Computed values

We ran r²SCAN with the coupling to phonons on ScS (P63/mmc, No. 194) and found that its Sommerfeld coefficient γ (r2SCAN, SOC-corrected where applicable) is 2.40 mJ/(mol K²). As measured, ScS (Fm-3m) has a Sommerfeld coefficient of 5.16 mJ/(mol K²) (below 9 K, from the specific heat, on a polycrystal).